{"formula": "AlRhSc4", "sg": "F-43m", "xc": "r²SCAN", "principal component of the electric field gradient at the rhodium site [×10²¹ V/m²]": 10.8, "EFG asymmetry parameter η at the Rh site": 0.00, "principal component of the electric field gradient at the aluminum site [×10²¹ V/m²]": 1.26, "EFG asymmetry parameter η at the Al site": 0.00, "magnitude of e²qQ/h at the Al site [MHz]": 4.47, "highest Al NQR frequency [MHz]": 1.34}
{"formula": "ordered RbCaAs0.5P0.5", "sg": "P4mm", "xc": "r2SCAN+rVV10", "magnitude of e²qQ/h at the As site [MHz]": 25.8, "highest As NQR frequency [MHz]": 12.9, "principal component of the electric field gradient at the phosphorus site [×10²¹ V/m²]": 1.26, "EFG asymmetry parameter η at the P site": 0.00}
{"formula": "MgK2Cl4", "sg": "I4/mmm", "case": "n-type conduction", "xc": "r2SCAN + spin-orbit coupling", "Seebeck coefficient S at T = 900 K and doping concentration 1e+18 cm⁻³ [uV/K]": -526, "Seebeck coefficient S at T = 900 K and doping concentration 1e+19 cm⁻³ [uV/K]": -330, "Seebeck coefficient S at T = 900 K and doping concentration 1e+20 cm⁻³ [uV/K]": -149}
{"formula": "CrLi4SbPo2O12", "sg": "P1", "xc": "r²SCAN", "heat of formation [eV per atom]": -1.6}
{"formula": "Ni3Au4", "sg": "Cm", "xc": "r²SCAN", "magnetic moment [μ_B/atom]": 0.2}
{"formula": "rock-salt CdS", "sg": "Fm-3m", "case": "interstitial S, in the growth that favours it most", "xc": "r2SCAN with HSE06 band edges", "remark": "further charges may be stable", "formation energy E_f of the defect with charge 0 for a Fermi level at the top of the valence band [eV]": 1.36}
{"formula": "D022-Al3Sc", "xc": "r²SCAN", "principal component of the electric field gradient at the scandium site [×10²¹ V/m²]": -1.01, "EFG asymmetry parameter η at the Sc site": 0.00, "magnitude of e²qQ/h at the Sc site [MHz]": 5.38, "highest Sc NQR frequency [MHz]": 1.15}
{"formula": "PuAg2KCl6", "sg": "R-3", "xc": "r2SCAN+U", "principal component of the electric field gradient at the potassium site [×10²¹ V/m²]": 0.40, "EFG asymmetry parameter η at the K site": 0.07, "magnitude of e²qQ/h at the K site [MHz]": 0.579, "highest K NQR frequency [MHz]": 0.290, "principal component of the electric field gradient at the silver site [×10²¹ V/m²]": 1.38, "EFG asymmetry parameter η at the Ag site": 0.20}
{"formula": "rutile SnO2", "xc": "HISS", "mean atomic volume [A^3/atom]": 12, "lab value": "volume = 11.91 Å³/atom (diffraction)"}
{"formula": "B4PAsSb2", "sg": "Amm2", "case": "P = 1 GPa", "xc": "MACE-MPA-0 (machine-learned potential)", "Voigt–Reuss–Hill shear modulus [GPa]": 51.90, "isotropic Young's modulus in the Voigt–Reuss–Hill (VRH) scheme [GPa]": 138.7, "polycrystalline Poisson's ratio ν (Hill average)": 0.336, "longitudinal wave speed c_L in a polycrystal [km s⁻¹]": 6.298, "transverse wave speed c_T in a polycrystalline solid [km s⁻¹]": 3.128, "elastic-constant Debye temperature T_D [K]": 420.4}
{"formula": "TiMg6O8", "sg": "Fm-3m", "case": "uniaxial ε_[001] = +2%, ε_⊥ = 0", "xc": "CAM-B3LYP", "calculated electronic band gap [eV]": 8.7}
{"formula": "Al6Sr13Si8O", "sg": "C2/m", "xc": "r²SCAN", "incompressibility [GPa]": 44}
{"formula": "SnTiS4", "sg": "P-4m2", "xc": "evGW@r2SCAN", "calculated electronic band gap [eV]": 1.8}
{"formula": "Zn2PtY3", "sg": "P4/mmm", "xc": "PET-OMat-S (machine-learned potential)", "elastic stiffness constant C44 [GPa]": 37.64, "frequency of the highest optical mode at Γ in the computed cell [cm⁻¹]": 175.8, "polycrystalline Poisson's ratio ν (Hill average)": 0.290, "longitudinal wave speed c_L in a polycrystal [km s⁻¹]": 3.993, "transverse wave speed c_T in a polycrystalline solid [km s⁻¹]": 2.173, "elastic-constant Debye temperature T_D [K]": 256.4}
{"formula": "ordered Mg0.25Hg0.125Zn0.625Se", "sg": "P3m1", "case": "uniaxial ε_[11-20] = +3%, ε_⊥ = 0", "xc": "SevenNet-0 (machine-learned potential)", "lowest zone-center optical phonon frequency (negative if imaginary) [cm⁻¹]": 15.08}
{"formula": "V2ZrBaO8", "sg": "P-3m1", "case": "hole-type charge carriers", "xc": "r2SCAN + spin-orbit coupling", "Seebeck coefficient S at T = 600 K and doping concentration 1e+18 cm⁻³ [uV/K]": 734, "Seebeck coefficient S at T = 600 K and doping concentration 1e+19 cm⁻³ [uV/K]": 536, "Seebeck coefficient S at T = 600 K and doping concentration 1e+20 cm⁻³ [uV/K]": 340, "Seebeck coefficient S at T = 600 K and doping concentration 1e+21 cm⁻³ [uV/K]": 168}
{"formula": "LuRhO3", "sg": "Pnma", "xc": "r²SCAN", "incompressibility [GPa]": 211}
{"formula": "NaWO3", "sg": "Pnma", "xc": "r²SCAN", "heat of formation [eV per atom]": -2.3}
{"formula": "MgAg2Cl5", "sg": "C2/m", "xc": "r2SCAN+rVV10", "ħω_p [eV]": 2.32, "root mean square (RMS) electron velocity on the Fermi surface [×10⁵ m/s]": 3.73, "product of resistivity and mean free path [×10⁻¹⁶ Ω m²]": 39.1, "ω_p,min [eV]": 0.28, "largest intraband plasma frequency [eV]": 3.67, "resistivity scaling figure of merit ρλ for the best axis [×10⁻¹⁶ Ω m²]": 17.2}
{"formula": "InTlP2Se6", "sg": "P-1", "xc": "r2SCAN+rVV10", "Pugh's ductility index (B/G)": 1.78, "P-wave velocity V_P [km s⁻¹]": 2.72, "transverse sound velocity [km s⁻¹]": 1.54, "average speed of sound [km s⁻¹]": 1.71, "Debye temperature θ_D [K]": 171, "minimum lattice thermal conductivity κ_min [W m⁻¹ K⁻¹]": 0.36}
{"formula": "LaSrB12", "sg": "Fm-3m", "xc": "r²SCAN", "Im ε_inter at ħω = 0.5 eV": 36, "Im ε_inter at ħω = 0.75 eV": 6.6, "Im ε_inter at ħω = 1 eV": 2.3, "Im ε_inter at ħω = 1.25 eV": 1.1, "Im ε_inter at ħω = 1.5 eV": 0.68, "Im ε_inter at ħω = 2 eV": 0.83}
{"formula": "AlIr3Y2Si4", "sg": "P-4m2", "xc": "r²SCAN", "bare conduction-electron plasma energy E_p [eV]": 4.44, "minimum Drude plasma frequency over polarization directions [eV]": 2.57, "energy of the lowest plasmon mode [eV]": 19.03, "negative of the ratio of the real to the imaginary part of the permittivity at 633 nm": 0.28, "solar-weighted absorptance of an optically thick sample [%]": 42, "VLT (10 nm film) [%]": 37}
{"formula": "MnTi5", "sg": "P4/mmm", "xc": "r²SCAN", "volume-normalized absorption cross section of a small nanosphere in water (400–700 nm) [μm²/μm³]": 11, "volume-normalized absorption cross section of a small nanosphere in water (700–1350 nm) [μm²/μm³]": 5.7}
{"formula": "Cd6S5Se", "sg": "P31m", "xc": "Stillinger-Weber (force field)", "lowest zone-center optical phonon frequency (negative if imaginary) [cm⁻¹]": 91.74}
{"formula": "CsCuUSe3", "sg": "Cmcm", "xc": "r2SCAN+rVV10", "mean atomic volume [A^3/atom]": 29, "lab value": "volume = 29.22 Å³/atom (153 K, diffraction)"}
{"formula": "AgYBaSe2S", "sg": "Cmcm", "xc": "r2SCAN+rVV10", "Pugh's ductility index (B/G)": 1.72, "P-wave velocity V_P [km s⁻¹]": 4.14, "transverse sound velocity [km s⁻¹]": 2.37, "average speed of sound [km s⁻¹]": 2.63, "Debye temperature θ_D [K]": 266, "minimum lattice thermal conductivity κ_min [W m⁻¹ K⁻¹]": 0.57}
{"formula": "Zn3Zr2", "sg": "Cmcm", "xc": "r²SCAN", "magnetic moment [μ_B/atom]": 0.0}
{"formula": "WCrF6", "sg": "R-3", "xc": "r2SCAN+U", "stiffness matrix element C11 [GPa]": 60.1, "stiffness matrix element C12 [GPa]": -0.8, "stiffness matrix element C13 [GPa]": 32.3, "stiffness matrix element C33 [GPa]": 72.8, "stiffness matrix element C44 [GPa]": 53.7, "stiffness matrix element C14 [GPa]": -28.1}
{"formula": "InAs(110) [F-43m]/SiO2(100) [P4_12_12] heterointerface", "xc": "r2SCAN+rVV10 with HSE06 band edges", "valence-band edge of the film above that of the substrate [eV]": 3.35, "conduction-band edge of the film above that of the substrate [eV]": -3.91}
{"formula": "Mo3CH2", "sg": "Immm", "xc": "r²SCAN", "ω_log (r2SCAN) [meV]": 26.0, "intrinsic London penetration depth calculated with r²SCAN [nm]": 48, "ξ_0 (clean limit, r2SCAN) [nm]": 48, "Fermi-surface variation of the superconducting energy gap Δ calculated with r2SCAN [%]": 31, "r2SCAN-calculated λ × mean-squared phonon energy [meV²]": 1148, "thermodynamic critical field H_c at 0 K [mT]": 110}
{"formula": "(110) Ir3Ge surface", "sg": "I4/mcm", "case": "outermost layer Ir, subsurface 2 Ir", "xc": "r²SCAN", "workfunction [eV]": 5.3}
{"formula": "V5C4", "sg": "I4/m", "xc": "PBEsol", "modulus of rigidity (G) [GPa]": 171, "elastic modulus [GPa]": 418}